Computed values

Compound; Symmetry; System; Theory; Cell volume per atom [Å³/atom]; lab value
gallium monophosphide; -; biaxial ε∥ = +1%, (001) plane; PET-OMAD-S+D3(BJ) (machine-learned potential); 19.7; unstrained GaP (F-43m): volume 20.24 Å³/atom (diffraction)
rhombohedral TlAc2I2; R-3m; -; rev-vdW-DF2; 42.4; -
tetragonal Ag2Sr3O4Br2; I4/mmm; -; rev-vdW-DF2; 18.4; -
B2 TaMo; -; -; PBE; 16.9; -